Computed values

Within r2SCAN with HSE06 band edges, a strontium-site vacancy in strontium nitrate (Pa-3) is found to have a zero phonon line (electron capture at charge -1) of 2.40 eV, a relaxation energy (electron capture at charge -1) of 1.18 eV, a mean phonon energy (electron capture at charge -1) of 84 meV, a classical barrier to nonradiative capture (electron capture at charge -1) of 0.32 eV, an emission peak if radiative (electron capture at charge -1) of 1.22 eV and an emission width at 300 K (electron capture at charge -1) of 0.77 eV.

Within HSE06, GeSeS (Pmm2) is found to have a calculated layer band gap of 1.48 eV.

Within HSE06, Ni3Pt7 (C2/m) is found to have a calculated band gap of 0.00 eV.

Within r2SCAN, Pd9TaV2 (P-3m1) is found to have a calculated band gap of 0.00 eV.

Within r2SCAN+rVV10, cubic SiGe(110) covered by orthorhombic YF3(010) is found to have a work of separation of 0.509 J/m², a shortest distance across of 1.70 Å and an interface dipole of -0.725 eV.

Ba4PtSi3 (Pmm2) was studied in r2SCAN, where its elastic constant (C11) equals 50.4 GPa, its elastic constant (C12) equals 20.5 GPa, its elastic constant (C13) equals 19.0 GPa, its elastic constant (C22) equals 66.3 GPa, its elastic constant (C23) equals 27.6 GPa and its elastic constant (C33) equals 50.6 GPa.

When Ag4EuSb2 (R-3m) is measured, the saturation moment per atom is 0.9857 μB (trigonal CaCu4P2-type, single crystal, in a saturating field, 2 K, VSM magnetisation). Ag4EuSb2 (R-3m) was studied in r2SCAN, where its magnetisation equals 0.51 T and its spin polarisation at Fermi level equals 45 %.

Within PBEsol, AgBS2 (I-42d) is found to have an elastic constant C13 of 88.64 GPa, an elastic constant C33 of 116.3 GPa, an elastic constant C44 of 14.61 GPa, a Poisson's ratio (Hill average) of 0.395, a longitudinal speed of sound in a polycrystal of 5.327 km/s and a transverse speed of sound in a polycrystal of 2.217 km/s.

CdCo3N (Pm-3m) was studied in r2SCAN, where its magnetic moment equals 0.75 μB per atom.

YSi2N3 (Pnma) was studied in r2SCAN, where its volume equals 13.4 Å³ per atom.

Holes in Cu2CdSiTe2S2 (Fmm2) was studied in r2SCAN + SOC (remark: The undoped crystal's own electrons and holes change the coefficient by 10 μV/K or more up to 10¹⁸ per cm³ at 600 K and up to 10¹⁹ at 900 K, and the second set's often at heavier doping and lower temperature too. Those values, of which some even have their sign reversed, hang on the gap, and on giving electrons and holes the same relaxation time. r2SCAN usually makes a gap too narrow. HSE06 gives these bands a gap of 1.14 eV), where its Seebeck coefficient at 600 K (doping 1e+18 per cm³) equals 631 μV/K, its Seebeck coefficient at 600 K (doping 1e+19 per cm³) equals 477 μV/K, its Seebeck coefficient at 600 K (doping 1e+20 per cm³) equals 286 μV/K and its Seebeck coefficient at 600 K (doping 1e+21 per cm³) equals 118 μV/K.

Within HSE06, Co6Ge2Sc3U (P3m1) ((0001) in-plane biaxial strain of +3%) is found to have a calculated band gap of 0.00 eV.